- La6CmO12 [R-3]: hybrid DFT (HSE06) computed band gap 1.8 eV
- Nd3Ti3O8Se2 [P21/m]: hybrid DFT (HSE06) (remark: 4f levels left out) computed band gap 1.7 eV
- CaLaAg2As2 [P-3m1], using the CaLaPd2As2 cell parameters: DFT (r2SCAN) computed band gap 0.0 eV
- TlVO3 [Pbcm]: hybrid DFT (HSE06) computed band gap 4.0 eV
- Ca2CdO3 [C2/c]: DFT-PBEsol computed band gap 2.1 eV
- RbZn(HSeO3)2Cl [P2/c]: hybrid DFT (HSE06) computed band gap 5.9 eV
- ZrSeS [P3m1]: hybrid DFT (HSE06) computed band gap 1.3 eV; vs lab value: ZrSeS (alloy, P-3m1): band gap = 1.32 eV (optical absorption)
- brookite TiO2, uniaxial [001] strain of -0.8%: hybrid DFT (HSE06) computed band gap 3.9 eV; vs lab value: unstrained TiO2 (brookite, Pbca): band gap = 2.96 eV
- Na2CaPuBr8 [P2/m]: hybrid DFT (HSE06) computed band gap 1.4 eV
- (010) Pb4SnS2Se3 surface [Cm], 6.4 Å thick film: hybrid DFT (HSE06) computed band gap 1.0 eV
- La5AgTe4 [I4/m]: hybrid DFT (HSE06) computed band gap 0.0 eV
- Fe2As3S [Pm]: hybrid DFT (HSE06) computed band gap 0.0 eV
- K6BaI8 [Fm-3m]: hybrid DFT (HSE06) computed band gap 5.1 eV
- BaBiTe2F [P4/nmm]: hybrid DFT (HSE06) computed band gap 0.9 eV
- K2ScInO4 [P2/m]: DFT (r2SCAN) computed band gap 3.6 eV
- Ba2MgV2Si4O14 [P1]: hybrid DFT (HSE06) computed band gap 2.5 eV
- Cs2MnSnO4 [I-4]: hybrid DFT (HSE06) computed band gap 2.6 eV
- TiICl2 [Amm2]: hybrid DFT (HSE06) computed band gap 2.4 eV
- Li3BaSb2 [C2/m]: r2SCAN+rVV10 computed band gap 0.2 eV
- NbAs [P-6m2]: HSE12 computed band gap 0.0 eV; vs lab value: NbAs (I41md): band gap = 0 eV (a metal, no gap)
- TaPd2Al [P4/mmm], +1% biaxial strain parallel to (001): HISS+SOC computed band gap 0.0 eV
- KBaNbSe4 [P21/m]: hybrid DFT (HSE06) computed band gap 2.5 eV
- Ti2As [I4/mmm]: DFT (r2SCAN) computed band gap 0.0 eV
- LiAgNpBr6 [P-31c]: r2SCAN+rVV10 computed band gap 1.4 eV
- NiZnSi6N6 [Fm-3m]: B3PW91 computed band gap 1.7 eV
- Zr3RhSe [Cmcm]: DFT (r2SCAN) computed band gap 0.0 eV
- NaPuAsO [P4/nmm]: hybrid DFT (HSE06) computed band gap 0.0 eV
- K2HgCl4 [Cmmm]: DD-r2SCANH with spin-orbit coupling computed band gap 5.9 eV
- Mg3Au2Pb [P4/mmm]: hybrid DFT (HSE06) computed band gap 0.0 eV
- (ClO2)Sc4Ge4OF27 [P1]: hybrid DFT (HSE06) computed band gap 2.8 eV
- Ba4TiAs4 [P42/nmc]: hybrid DFT (HSE06) computed band gap 1.2 eV
- NiCuAl2 [Imm2], +2% biaxial strain in the (001) plane: DFT-PBEsol computed band gap 0.0 eV